| compound | symmetry | system | experiment | theory | remark | theoretical band gap [eV] |
|---|---|---|---|---|---|---|
| K2NiCl6 | Fm-3m | - | - | DFT-HSE06 | - | 1.51 |
| CdCl2-type CoCl2 | - | - | optical gap 3.35 eV (single crystal, charge-transfer absorption edge) | HSEsol | - | 3.97 |
| InSn5Sb6 | P3m1 | - | - | r2SCAN+rVV10 | - | 0.00 |
| In2AlP2As | Cm | - | - | DFT-HSE06 | - | 1.70 |
| BaZnO2 | Cmcm | - | - | vdW-DF-cx | - | 2.25 |
| Fe3PtP8 | P2/m | - | - | DFT-HSE06 | - | 0.00 |
| GdSbO4 | P21/c | - | - | DFT-HSE06 | - | 4.26 |
| Lu2(SO4)3 | R-3c | - | - | DFT-HSE06 | - | 7.79 |
| Cu2HgSnSTe3 | Cm | - | - | HSEsol | doubtful | 0.45 |
| Pr3Ni2Ga2 | Pbcm | - | - | DFT-r2SCAN | 4f levels left out | 0.00 |
| Ca2GeS4 | P21/m | +2.4% [001] uniaxial strain | - | DFT-HSE06 | - | 3.28 |
| Ti4NbWAl6 | C2/m | - | - | DFT-HSE06 | - | 0.00 |
| infinite-layer CaCuO2 | - | (110) plane strained biaxially by +0.8% | unstrained CaCuO2 (P4/mmm): band gap 1.5 eV | DFT-HSE06 | - | 0.00 |
| Cs3TlNp2O9 | P-3m1 | - | - | DFT-HSE06 | - | 2.22 |
| K4Na2SbBi | P-6m2 | -2.4% [1-100] uniaxial strain | - | evGW0@r2SCAN | - | 0.86 |
| Ti8In | I4/mmm | - | - | TM | - | 0.00 |
| Rb2(O2)F2 | P21/c | - | - | DFT-HSE06 | - | 3.57 |
| Ni4Au | R-3m | 4 GPa | - | PBEsol+DMFT | - | 0.00 |
| CsH2AsO3S | Cm | - | - | DFT-r2SCAN | - | 4.03 |
| TiTaNb2N4 | P4mm | - | - | DFT-r2SCAN | - | 0.00 |
| K2LiMoCl6 | R-3m | - | - | DFT-HSE06 | - | 3.51 |
| CuFe2O4H | R-3m | - | - | DFT-HSE06 | - | 1.97 |
| IrAl6Si2 | P-62m | - | - | HISS | - | 0.00 |
| AuTaF6 | R-3 | - | - | DFT-HSE06 | - | 3.69 |